Computed values

- CsRbTeCl2F4 (P-1): DFT-r2SCAN EST(h⁺) 1.21 eV, depth of the hole polaron level 3.06 eV
- MnB4 (Immm): SCAN density of states within about 0.2 eV of the Fermi energy 0.099 states/eV per atom, spin polarisation of the electronic states near the Fermi level -20.66 %, largest atomic spin magnetic moment 0.688 μB
- TaRhAl2 (P4/mmm): DFT-r2SCAN density of states at the Fermi level with spin-orbit coupling 0.29 per eV per atom, cohesive energy including spin-orbit coupling 5.71 eV atom⁻¹
- Ba2ZnAs2 (Ibam), temperature: 300: DFT-r2SCAN κL,c(300 K) from DFT (r2SCAN) + phonon BTE 1.71 W/m-K
- Sc3Cu2Zn9 (Immm): DFT-r2SCAN Vzz at the Cu nucleus 1.61 ×10²¹ V/m², (Vxx − Vyy)/Vzz at the Cu site 0.20, Cu NQCC (absolute value) 8.57 MHz, frequency of the uppermost Cu NQR line 4.31 MHz
- CaNiGe (C2/m): DFT-r2SCAN Ni NQCC (absolute value) 12.4 MHz, frequency of the uppermost Ni NQR line 6.56 MHz, Vzz at the Ge nucleus -12.9 ×10²¹ V/m², (Vxx − Vyy)/Vzz at the Ge site 0.85, Ge NQCC (absolute value) 61.3 MHz, frequency of the uppermost Ge NQR line 9.59 MHz
- Ca3Y2UAs6 (C2/m): r2SCAN shifted to the HSE06 gap with spin–orbit coupling computed E_onset − Eg 0.04 eV, optical absorption edge at 10 μm⁻¹ (direct transitions only) 1.64 eV, α_dir(589 nm) 32 per μm, maximum theoretical PV efficiency for a 0.5-micrometer-thick absorber (direct absorption only) 31.8 %
- LaIrIn4Ga (P4/mmm): DFT-r2SCAN Bader volume averaged over La sites 22.6 Å^3, Bader volume averaged over Ir sites 24.9 Å^3, Bader volume averaged over In sites 23.0 Å^3, Bader volume averaged over Ga sites 24.6 Å^3
- Ag4ZrTe4 (I-42m): DFT-PBEsol enthalpy of formation -0.30 eV atom⁻¹
- Fe2Pd5Pt2 (C2/m): DFT-r2SCAN relative change in magnetic moment per unit volumetric strain, (dM/M)/(dV/V) 0.22, modulus of hydrostatic compression 198 GPa
- BAs(110)/cubic CdSe(110) heterojunction: r2SCAN+rVV10 with HSE06 band edges valence band lineup (BAs measured from CdSe) 0.95 eV, conduction band lineup (BAs measured from CdSe) 1.31 eV
- ZrCrP (I4/mmm): DFT-r2SCAN unscreened Drude plasma energy 3.16 eV, lowest unscreened intraband plasma energy over electric-field directions 2.87 eV, lowest bulk plasmon energy 19.29 eV, solar absorptivity of the opaque material 47 %, visible light transmittance of a 10 nm film 20 %, hyperbolic bandwidth 0.00 eV
- FeNiSb6 (Pn-3): DFT-r2SCAN net magnetic moment μ 0.00 Bohr magnetons per atom
- Ni4CrSe8 (F-43m): DFT-PBEsol (remark: not the ground state) density 6.292 g/cm3, mean nearest-neighbour distance 2.326 Å, cell parameter a 9.898 Å, ⟨d⟩ from the Cr site to its 4 NNs 2.311 Å
- ZnP2N4 (R-3): DFT-r2SCAN elastic tensor component C11 372 GPa, elastic tensor component C12 177 GPa, elastic tensor component C13 113 GPa, elastic tensor component C33 487 GPa, elastic tensor component C44 92.7 GPa, elastic tensor component C14 3.2 GPa
- MoPd2 (Immm): r2SCAN+rVV10 V/N 14.7 Å3/atom
- MoNOF7 (P1): r2SCAN+rVV10 net magnetic moment μ 0.00 Bohr magnetons per atom
- BaSr2ZnSi2O8 (P-3m1), -1.5% biaxial strain in the (11-20) plane: DFT-PBEsol static relative permittivity 21.7
- WSe2 (P-6m2), electrons: r2SCAN with spin–orbit coupling (remark: The undoped crystal's own electrons and holes change the coefficient by 10 μV/K or more up to 10¹⁸ per cm³ at 900 K, and the second set's often at heavier doping and lower temperature too. Those values hang on the gap, and on giving electrons and holes the same relaxation time. r2SCAN usually makes a gap too narrow. HSE06 gives these bands a gap of 1.42 eV) S (900 K, doping 1e+18 cm⁻³) -674 μV K⁻¹, S (900 K, doping 1e+19 cm⁻³) -528 μV K⁻¹, S (900 K, doping 1e+20 cm⁻³) -335 μV K⁻¹, S (900 K, doping 1e+21 cm⁻³) -164 μV K⁻¹
- HfNb2Ru5B2 (Cmmm): DFT-r2SCAN perceptual lightness L* 80, colour parameter a* 1, b* -1, C* value in CIELAB color space 1
- Zn(NH3)CO3 (Pna21): r2SCAN+rVV10 and r2SCAN frequency of the most intense IR-active phonon 1410 1/cm, intensity of the strongest infrared line 956 km/mol, total infrared absorption intensity 4889 km/mol, maximum polar LO phonon wavenumber 3499 1/cm
- Na4BeAlSi4O12Cl (I-4): DFT-r2SCAN (remark: signs depend on the cell's orientation) electro-optic coefficient r63 -0.30 pm/V, electro-optic coefficient r41 -0.28 pm/V, electro-optic coefficient r13 -0.12 pm/V, electro-optic coefficient r51 -0.02 pm/V
- ScAgCd2 (Fm-3m), on the lattice of ScAgZn2: HSE03 (remark: without LO-TO splitting) highest optical phonon frequency at Γ 273 1/cm
- SrAg2Te2 (Pnma): r2SCAN+rVV10 electron DOS mass mde 0.33 m_e, conduction-band effective DOS at 300 K 4.7e+18 cm⁻³, splitting between the lowest and second-lowest conduction bands 0.27 eV, hole effective mass 0.55 m_e, valence-band density-of-states effective mass 1.4 m_e, effective DOS Nv (T = 300 K) 4.2e+19 cm⁻³
- UTeSe (Pnma): r2SCAN+rVV10 electron occupation of the 6d subshell per uranium atom 2.4, electron occupation of the 5f subshell per uranium atom 2.9, centre of gravity of the occupied U 5f states with respect to the Fermi energy -0.87 eV, electron occupation of the 5s subshell per tellurium atom 1.7, centre of gravity of the occupied Te 5s states with respect to the Fermi energy -11.02 eV, electron occupation of the 5p subshell per tellurium atom 4.2
- C4H4Cl2HgN2O (P21/c), at 1.5 GPa: HSE06+D3 V/N 12.5 Å3/atom [observed: C4H4Cl2HgN2O (P21/c) at ambient pressure: volume 13.60 Å³/atom (295 K, diffraction)]
- CaRh2Zn3 (P6/mmm): DFT-r2SCAN ρλ along the worst axis 37.5 ×10⁻¹⁶ Ω m²
- Ba3P2O8 (R-3m): DD-r2SCANH computed largest Eg near the Fermi energy 8.884 eV, computed gap between the highest occupied and lowest unoccupied levels 8.884 eV
- InSbSe (Pnma): DFT-HSE06 computed direct gap Eg^dir 1.60 eV, computed Eg (with SOC) 1.39 eV
- RbKZnSn (P21/m), +3.6% biaxial strain in the (001) plane: DFT (LDA) lowest ω_opt(Γ) (< 0 if imaginary) 43.54 1/cm
- FeCo3Ni3 (Cm): DFT-r2SCAN (remark: doubtful: it includes the strain energy of another functional's geometry) enthalpy of formation -0.02 eV atom⁻¹
- BaPuCl6 (R-3): r2SCAN+rVV10 effective DOS Nv (T = 300 K) 4e+20 cm⁻³, energy separation to the next valence band of the same spin 0.15 eV, energy separation between the spin-up and spin-down valence-band maxima 0.67 eV